Simulation summary

Formula, Symmetry, Case, Theory, Remark, Result, observed
In(TeO3)Cl, P21/c, at 300 K, r2SCAN+rVV10, -, lattice thermal conductivity 4.3 W m-1 K-1; isotope-pure lattice thermal conductivity (LTC) 4.3 W m-1 K-1; lattice thermal conductivity including grain-boundary scattering (100 nm grains) 2.7 W m-1 K-1; lattice heat diffusivity 2.1 mm²/s; isochoric heat capacity per unit volume 2.07 MJ/(m³ K); heat-capacity-weighted mean anharmonic linewidth relative to frequency (%) 2.2, -
monoclinic C6H6AgBF4N4, Pc, holes in the valence band, HSE06+SOC, -, max. power factor/τ (T = 300 K) 6.7 ×10¹⁰ W/(m K² s); max. power factor/τ (T = 600 K) 11 ×10¹⁰ W/(m K² s); max. power factor/τ (T = 900 K) 13 ×10¹⁰ W/(m K² s), -
orthorhombic CaLaNi4In2, Pmm2, -, DFT-r2SCAN, "metallic, and in good metals electrons carry most of the heat", bulk-to-shear modulus ratio 2.22; longitudinal wave velocity 4.14 km/s; transverse elastic wave velocity vt 2.20 km/s; average sound speed v_avg 2.46 km/s; Debye temperature TD 276 K; theoretical minimum κL 0.68 W m-1 K-1, -
trigonal Y2H2IBr3, P3m1, -, r2SCAN+SOC, -, spin-splitting energy ΔE (VB) 0.00 meV; spin-splitting energy ΔE (CB) 8 meV, -
tremolite (Ca2Mg5Si8O22(OH)2), -, -, DFT-r2SCAN, without LO-TO splitting, highest Γ-point phonon frequency 3839 cm^-1, -
tetragonal ordered Ca4Sb2.5As0.5, I-4, -, r2SCAN+rVV10, -, As 4p PDOS per atom integrated over occupied states 4.9; DOS-weighted average of E − EF over occupied As 4p states -1.30 eV, -
tetragonal TiCrIr6, P4/mmm, -, rMS-RPBEl, -, formation energy per atom -0.47 eV per atom, -
rhombohedral Co3Ga4, R-3m, -, DFT-r2SCAN, -, bulk modulus K 142 GPa, -
rhabdophane-type YPO4, -, -, DFT-r2SCAN, -, root-mean-square displacement of Y along one axis at 0 K 0.036 angstrom; root-mean-square displacement of P along one axis at 0 K 0.040 angstrom; root-mean-square displacement of O along one axis at 0 K 0.059 angstrom, -
monoclinic CsSnCl3, P21/c, -, r2SCAN+rVV10, -, mean atomic volume 33.1 Å^3/atom, volume 34.30 Å³/atom (diffraction)
triclinic Ba2SnMo2N4, P1, -, DFT-r2SCAN, -, formation energy per atom -0.75 eV per atom, -
RbGdCuS3, Cmcm, -, r2SCAN+rVV10, -, net spin moment 0.00 μB/atom, -
K3UNb2O9, P-3m1, -, r2SCAN+U, -, CBM effective mass 1.20 mₑ, -
orthorhombic Ho2Ni2Pb, Cmmm, -, DFT-r2SCAN, -, "absorption cross section per particle volume (C_abs/V) for a small sphere immersed in water, 400 to 700 nm 16 μm²/μm³; absorption cross section per particle volume (C_abs/V) for a small sphere immersed in water, 700 to 1350 nm 5.9 μm²/μm³", -
triclinic C16H12FNO2S, P-1, -, r2SCAN+rVV10, -, CBM effective mass 6.90 mₑ, -
HfNbSi2C4, P3m1, -, MACE-MPA-0 (machine-learned potential), -, formation energy per atom -0.05 eV per atom, -
monoclinic Sr2SnO2SeS, Cm, +1% biaxial strain in the (100) plane, DFT-r2SCAN, -, frequency of the lowest Γ-point optical mode (negative values denote imaginary frequencies) 76.67 cm^-1; average electronic part of the relative permittivity 4.960; static refractive index n(0) averaged over directions 2.227, -
monoclinic CoNi3Si4(100) slab, P21/m, "Si termination above CoNi and, on the other side, Si termination above 2 Ni", DFT-r2SCAN, -, average surface energy 2.63 J/m^2; tensile surface stress averaged over both faces and all in-plane directions 2.1 N/m, -
hexagonal ThMgHg, P-62m, -, DFT-r2SCAN, -, Th 6d PDOS per atom integrated over occupied states 3.5; DOS-weighted average of E − EF over occupied Th 6d states -1.84 eV; Th 5f PDOS per atom integrated over occupied states 0.4; DOS-weighted average of E − EF over occupied Th 5f states -1.28 eV; Hg 5d PDOS per atom integrated over occupied states 9.8; DOS-weighted average of E − EF over occupied Hg 5d states -7.92 eV, -
trigonal ordered Mg0.5Zn0.5Se, P3m1, "selenium vacancy (VSe), site 1a at 0 0 0.62", DFT-HSE06, -, (2+/0) transition level above the valence band 1.91 eV; (2+/0) transition level below the conduction band 0.86 eV, -
tetragonal Hf2Pt2Sn, P4/mbm, -, DFT-r2SCAN, -, D(EF) 0.37 per eV per atom, -
monoclinic Cs6AuH2Br3, C2/m, -, r2SCAN+rVV10, -, Vzz at the H nucleus -0.012 ×10²¹ V/m²; EFG asymmetry parameter η at the H site 0.79; size of the H NMR quadrupolar coupling CQ 0.0009 MHz; highest zero-field quadrupole resonance frequency of the H nuclei 0.0008 MHz, -
orthorhombic Cu2MnGeTe2S2, Fmm2, -, r2SCAN shifted to the HSE06 gap, -, computed absorption onset relative to the band gap 0.24 eV; direct absorption edge (α = 10 μm⁻¹) 1.59 eV; direct optical absorption coefficient α at λ = 589 nm 20 per μm; limiting efficiency of a 0.5-micrometre-thick solar cell based on the direct absorption spectrum 25.9 %, -
Mg7Pd2In2, Immm, -, DFT-r2SCAN, -, size of the In NMR quadrupolar coupling CQ 88.8 MHz; highest zero-field quadrupole resonance frequency of the In nuclei 14.6 MHz, -